chalcopyrite CuAlTe2, +3% (001) biaxial strain by GLLB-SC → calculated E_g (direct) 2.179 eV [expt.: unstrained CuAlTe2 (I-42d): band gap = 2.06 eV (approximate)]
CsAgF3 (I4/mcm), (101) surface, ending in half a plane of CsF over F, from the bulk band edges by hybrid DFT (HSE06) → valence band maximum below the vacuum level 7.00 eV
Li4Be3(PO4)3Cl (P-43n) by DFT (r2SCAN) → volume 11.2 Å³ per atom [expt.: volume = 11.24 Å³/atom (298 K, diffraction)]
PtAuTeO6 (C2/c) by DFT (r2SCAN) → mean Pt Bader volume 12.6 Å3, mean Au Bader volume 18.3 Å3, mean Te Bader volume 9.2 Å3, mean O Bader volume 12.5 Å3
Cu2HgGeSeS3 (Cm) by DFT (r2SCAN) → E_above_hull 24 meV/atom, energy of cohesion 3.30 eV per atom, ρ 5.78 g cm⁻³, spin-orbit-corrected formation energy per atom -0.358 eV per atom
C16H22O14P4Pr2 (P-1, No. 2) by r2SCAN+rVV10 (remark: 4f levels left out) → calculated minimum direct energy gap 3.92 eV
CuZn2AlTe4 (I-42m), at 600 K by r2SCAN+rVV10 → median mean free path (MFP) of heat-conducting phonons 100 nm, median group velocity of heat-carrying phonons 2.1 km/s, median phonon scattering time for heat-carrying modes 48 ps
Ba2Zr3O8 (C2/m, No. 12) by DFT (r2SCAN) → Ba-projected mean phonon frequency 106 cm^-1, Zr-projected mean phonon frequency 220 cm^-1, O-projected mean phonon frequency 402 cm^-1
SiTeSe (P21/c) by Boltzmann equation in r2SCAN+D4 → off-diagonal fraction κ_OD/κ_L at 300 K (BTE, r2SCAN) 4.93 %, orientation-averaged phonon thermal conductivity at 300 K from r²SCAN Boltzmann transport calculations 1.37 W m⁻¹ K⁻¹, mean relative phonon linewidth at 300 K (dispersion-corrected r2SCAN) 1.4 %, lowest principal lattice thermal conductivity at 300 K from the phonon Boltzmann equation with r2SCAN force constants 0.54 W m⁻¹ K⁻¹, lattice thermal conductivity anisotropy κ_max/κ_min at 300 K (dispersion-corrected r2SCAN) 4.13
C20H8N2S4 (P21, No. 4), at 4.5 GPa by rVV10 → lattice constant a 12.48 Å, cell parameter along the b axis 3.611 Å, lattice parameter c 15.12 Å, ρ 1.976 g cm⁻³, mean distance to the closest neighbouring atom 1.280 Å, minimum first-shell coordination distance d_min of S 1.733 Å [expt.: C20H8N2S4 (P21): a = 12.581 Å (single crystal, 298 K, single-crystal X-ray diffraction, on the paper's own axes)]
La3Au4Zn4 (Immm, No. 71) by DFT (r2SCAN) → single-crystal elastic constant C44 19.8 GPa, single-crystal elastic constant C55 16.1 GPa, single-crystal elastic constant C66 10.4 GPa
LiInGeO4 (Pnma, No. 62) by DFT (r2SCAN) → magnitude of the In quadrupole coupling constant 111 MHz, maximum indium nuclear quadrupole resonance (NQR) frequency 17.8 MHz, principal component of the electric field gradient at the germanium site -6.51 ×10²¹ V/m², asymmetry parameter η of the Ge EFG tensor 0.85, magnitude of the Ge quadrupole coupling constant 30.8 MHz, maximum germanium nuclear quadrupole resonance (NQR) frequency 4.82 MHz
Hf2FeNiBi2 (I-42d, No. 122) by DFT (r2SCAN) → mean Bader charge on hafnium atoms 1.46 e, mean Bader charge on iron atoms -0.90 e, mean Bader charge on nickel atoms -0.95 e, mean Bader charge on bismuth atoms -0.54 e
Ca2InRuO6 (P21/c, No. 14), T/K = 600 by DFT (r2SCAN) → a-axis lattice thermal conductivity of a single 100 nm grain 2.3 W m⁻¹ K⁻¹, lattice contribution to the thermal conductivity along b within one grain of size 100 nm 2.3 W m⁻¹ K⁻¹, grain-interior phonon thermal conductivity parallel to c at 100 nm grain size 2.3 W m⁻¹ K⁻¹
MoTeSe on GaSe by r2SCAN+rVV10 with HSE06 band edges → CBO (top layer − the bottom layer) -0.824 eV
Hf2Ga3 (Fdd2) by DFT (r2SCAN) → ε′(633 nm) 5.7, imaginary relative permittivity (2nk) at 633 nm 23
LiSrScN2 (P21/c, No. 14) by DFT (r2SCAN) → E_f -1.20 eV per atom
Cs3Hg2CdCl9 (P-3m1, No. 164) by r2SCAN+rVV10 → E_above_hull 7 meV/atom, energy of cohesion 2.75 eV per atom, ρ 4.68 g cm⁻³, spin-orbit-corrected formation energy per atom -1.611 eV per atom
CoFe3N4 (P-43m, No. 215), dilute solid solution of copper by DFT (r2SCAN) → dilute heat of solution of Cu 0.89 eV, copper solution energy E_sol at saturation 0.89 eV, volume change per Cu solute atom -0.6 Å3, heat of solution at saturation minus that from the element 0.00 eV
rhombohedral S by rev-vdW-DF2 → volume 22.6 Å³ per atom [expt.: volume = 24.10 Å³/atom (diffraction)]
LaYTe2 (R-3m, No. 166) by r2SCAN+rVV10 → σ_abs/V for a small spherical nanoparticle in water at λ = 400–700 nm 24 μm²/μm³, σ_abs/V for a small spherical nanoparticle in water at λ = 700–1350 nm 20 μm²/μm³
LaYNi4 (F-43m) by DFT (r2SCAN) → dip position in the reflection spectrum 670 nm, reflectance at the dip minimum 54 %
Sc2TiNbGe2 (P-4m2, No. 115) by DFT (r2SCAN) → net spin moment 0.09 μB per atom
YScZn3 (C2/m, No. 12) by DFT (r2SCAN) → unscreened intraband plasma energy 2.75 eV, lowest bare plasma energy over all polarisations 2.09 eV, first (lowest) plasmon energy 12.73 eV, −ε_1/ε_2 at 633 nm 0.49, solar absorptance of an opaque sample 38 %, daylight transmission at 10 nm thickness 28 %